At the DFT-r2SCAN level, La4CoAl in F-43m, cubic shows an average Bader charge of La of 0.67 e, an average Bader charge of Co of -1.59 e and an average Bader charge of Al of -1.06 e. At the DFT-r2SCAN level, Mg6Rh2Ir in P-3m1 shows an imaginary dielectric function ε2 (interband only) at 0.5 eV of 37, an imaginary dielectric function ε2 (interband only) at 0.75 eV of 33, an imaginary dielectric function ε2 (interband only) at 1 eV of 34, an imaginary dielectric function ε2 (interband only) at 1.25 eV of 28, an imaginary dielectric function ε2 (interband only) at 1.5 eV of 23 and an imaginary dielectric function ε2 (interband only) at 2 eV of 16. According to DFT-r2SCAN, PdNiGe2 in P4mm, tetragonal (lattice fixed to that of PdNiSi2) has a near-Fermi-level density of states (DOS, window half-width ≈ 0.2 eV) of 0.264 states/eV per atom and a ⟨vF⟩ of 7.046 10⁵ m/s. According to r2SCAN+U, LiCoF4 in P21/c has a maximum integrated spin magnetization within an atomic sphere of 3.09 μ_B and an altermagnetic stabilisation energy, min E_other − min EAM of -0.5 meV per magnetic atom. Experiment gives it an ordered moment of 3.62 μB (for Co, 2 K, neutron powder diffraction). According to r2SCAN+rVV10, P-4m2 InGaAs2(100) [zincblende (110)] on Fddd SrN6(011) has a work per unit area to separate the interface into two free surfaces of 0.581 J/m2, a minimum interfacial distance of 2.14 Å and an interfacial dipole of 0.615 eV. At the DFT-r2SCAN level, TiTaMnRu in P4mm, tetragonal shows a reflectance (λ = 450 nm) of 61 %, a reflectance (λ = 550 nm) of 59 %, a reflectance (λ = 633 nm) of 57 % and a reflectance (λ = 650 nm) of 57 %. According to r2SCAN+rVV10, P41212 Ti5Si4(100) on P-6m2 InSe(0001) has a minimum interfacial distance of 2.45 Å and an interfacial dipole of -1.27 eV. At the DFT-r2SCAN level, SrCa2TeO6 in P21/c shows an average Bader volume per Sr atom of 16.4 Å^3, an average Bader volume per Ca atom of 12.3 Å^3, an average Bader volume per Te atom of 8.5 Å^3 and an average Bader volume per O atom of 14.9 Å^3.